Computed values

Li3CmBi2 (space group P-3m1, trigonal) by DFT (r2SCAN) → R at λ = 450 nm 44 %, R at λ = 550 nm 41 %, R at λ = 633 nm 43 %, R at λ = 650 nm 43 %
Lu0.75Sc0.25VO4 (space group I41/amd, tetragonal), randomly substituted solid solution by DFT (r2SCAN) → E_f -3.22 eV per atom
Sn2VS5Se (space group P3m1, trigonal) by HSEsol → highest spin magnetic moment among all atomic sites 1.615 μ_B
C4H12F4O2Se2Sn2 (space group P-1, triclinic), at 8 GPa by B1WC → theoretical minimum direct band gap 4.616 eV
ZnMg3O4 (space group Cm, monoclinic), Al dopant on a Zn site, under the most favorable growth conditions for the defect by r²SCAN with HSE06 band edges (remark: further charges may be stable) → midgap formation energy -0.72 eV
Mn3Mg2O8 (space group R-3m, rhombohedral) by r²SCAN+U → main component Vzz of the EFG tensor at Mg -0.83 ×10²¹ V/m², EFG asymmetry parameter η at the Mg site 0.00, magnitude of CQ(Mg) 4.02 MHz, highest NQR transition frequency for Mg 1.20 MHz, main component Vzz of the EFG tensor at Mn 2.57 ×10²¹ V/m², EFG asymmetry parameter η at the Mn site 0.59
In3RhLa3Ge2 (space group P-62m, hexagonal) by DFT (r2SCAN) → main component Vzz of the EFG tensor at In -15.7 ×10²¹ V/m², EFG asymmetry parameter η at the In site 0.16, magnitude of CQ(In) 293 MHz, highest NQR transition frequency for In 48.8 MHz, main component Vzz of the EFG tensor at Ge -12.9 ×10²¹ V/m², EFG asymmetry parameter η at the Ge site 0.00
tetragonal RbAgO(110)/tetragonal yttrium phosphate (100) stack by r²SCAN+rVV10 with HSE06 band edges → ΔEv (RbAgO relative to YPO4) 2.19 eV, ΔEc (RbAgO relative to YPO4) -2.80 eV
I4/mmm Na4OI2(001) on R-3m MgCN2(01-12) by r²SCAN+rVV10 with HSE06 band edges → ΔEv (Na4OI2 relative to MgCN2) 1.08 eV, ΔEc (Na4OI2 relative to MgCN2) -0.22 eV
CdMg3S4 (space group P-43m, cubic), at 600 kelvin by DFT (r2SCAN) → phonon thermal conductivity 5.7 W/m·K, phonon thermal conductivity of the isotopically pure crystal 5.8 W/m·K, lattice thermal conductivity including grain-boundary scattering (100 nm grains) 3.6 W/m·K, lattice heat diffusivity 3.3 mm²/s, constant-volume heat capacity 1.72 MJ/(m³ K), anharmonic phonon linewidth as a percentage of phonon frequency (weighted by heat capacity) 2.4
KLaO2 (space group R-3m), holes by HSE06 + spin-orbit coupling → S at carrier concentration 1e+18 cm⁻³ and T = 300 K 700 μV K⁻¹, S at carrier concentration 1e+19 cm⁻³ and T = 300 K 502 μV K⁻¹, S at carrier concentration 1e+20 cm⁻³ and T = 300 K 310 μV K⁻¹, S at carrier concentration 1e+21 cm⁻³ and T = 300 K 151 μV K⁻¹
Pn-3m Ag2O(110) on P-43m Cu3VSe4(110) by r²SCAN+rVV10 with HSE06 band edges → ΔEv (Ag2O relative to Cu3VSe4) 0.31 eV, ΔEc (Ag2O relative to Cu3VSe4) -0.36 eV
defect chalcopyrite zinc aluminum selenide by DFT (r2SCAN) → theoretical E_gap 2.91 eV [experiment: band gap 3.5 eV (single crystal, 298 K)]
Zn2IrY8 (space group C2/m, monoclinic) by DFT (r2SCAN) → shear modulus G 22.0 GPa, modulus of elasticity 58.2 GPa, Poisson's ratio σ 0.32, density 5.85 g/cc, K 55.0 GPa, universal anisotropy index A^U 3.0
Ce3LaCs4S8 (space group R-3m, rhombohedral) by r²SCAN+rVV10 → average QTAIM atomic volume of Cs 37.3 Å^3, average QTAIM atomic volume of La 21.6 Å^3, average QTAIM atomic volume of Ce 20.9 Å^3, average QTAIM atomic volume of S 34.2 Å^3
ScCoAl (space group P-62m) by DFT (r2SCAN) → maximum ρλ over the transport axes 33.1 ×10⁻¹⁶ Ω m²
SrTeF6 (space group Fm-3m, cubic) by DFT-PBEsol → single-crystal elastic constant C44 4.97 GPa, Poisson's ratio νH in the Hill approximation 0.341
Ni3Ta (space group Pm-3m, cubic) by mBEEF → E_f -0.17 eV per atom
Ho3LiGe2O8F2 (space group C2/c, monoclinic), vacant O site, 8f (0.23, 0.41, 0.67) by r²SCAN with HSE06 band edges (remark: further charges may be stable; 4f levels left out) → (2+/0) thermodynamic transition level above the valence band edge 2.88 eV, (2+/0) thermodynamic transition level below the conduction band edge 3.30 eV
TmCsS2 (space group P63/mmc, hexagonal) by r²SCAN+rVV10 → Tm–S nearest-neighbor distance 2.72 Å, Cs–S nearest-neighbor distance 3.44 Å
BaZrSe3 (barium zirconium selenide) (space group Pm-3m, cubic) by DFT (r2SCAN) (remark: without LO-TO splitting) → highest optical phonon frequency at Γ 210 cm-1
Ti5CN4 (space group P-6m2, hexagonal) by DFT-PBEsol → lowest optical-branch frequency at the BZ center (negative for an imaginary mode) 62.48 cm-1
Y3Gd2CaKO5Br2Cl4 (space group Cm, monoclinic) by hybrid DFT (HSE06) → maximum on-site magnetic moment 6.89 μ_B, saturation magnetization 0.00 T, energetic preference for ferromagnetism over the lowest-lying alternative ordering -23 meV per magnetic atom
Zn4Mg2S5Se (space group Cm, monoclinic), neutral vacant S site (site 3 of 5), 36-atom supercell by DFT (r2SCAN) → average outward relaxation of the first-neighbor shell around the defect -0.309 Å, largest host-atom relaxation distance 0.531 Å
VZn2Se2S2 (space group P-4, tetragonal), SL with (m, n) = (2, 2) by hybrid DFT (HSE06) → magnetic moment 0.14 Bohr magnetons per atom
Ga3CuLa (space group I4mm, tetragonal) by DFT (r2SCAN) → upper limit of the phonon spectrum 234 cm-1, average phonon frequency ⟨ω⟩ 139 cm-1, Debye temperature from the first moment of the phonon density of states 267 K, largest gap in the vibrational density of states (VDOS) 8 cm-1, vibrational zero-point energy 25.9 meV per atom, constant-volume specific heat capacity at 298 K 0.291 J/(g K) [experiment: Debye temperature 328 K (powder, calorimetric, heat capacity)]
FeLaF6 (space group Fm-3m, cubic) by CAM-B3LYP → lowest optical-branch frequency at the BZ center (negative for an imaginary mode) 21.64 cm-1
Cs2Li2TiO4 (space group P-1) by DFT (r2SCAN) → elastic modulus c24 -3.2 GPa, elastic modulus c25 -0.3 GPa, elastic modulus c26 -1.5 GPa, elastic modulus c34 6.4 GPa, elastic modulus c35 4.2 GPa, elastic modulus c36 -2.4 GPa
WRuB (space group C2/m) by DFT (r2SCAN) → cell volume per atom 11.6 Å3/atom
Zn2BeO3 (space group Imm2) by r²SCAN with HSE06 band edges → p-type pinning level above the valence band edge 0.32 eV, n-type doping limit below the CBM -0.80 eV
beta-strontium cyanamide, O dopant on a N site by r²SCAN with HSE06 band edges → (1+/0) thermodynamic transition level above the valence band edge 2.99 eV, (1+/0) thermodynamic transition level below the conduction band edge 1.39 eV, (0/1-) thermodynamic transition level above the valence band edge 3.15 eV, (0/1-) thermodynamic transition level below the conduction band edge 1.23 eV
Bi2Sc2Rb2S (space group I4/mmm, tetragonal) by r²SCAN+rVV10 → reflection dip wavelength λ_dip 630 nm, reflectance at the dip 31 %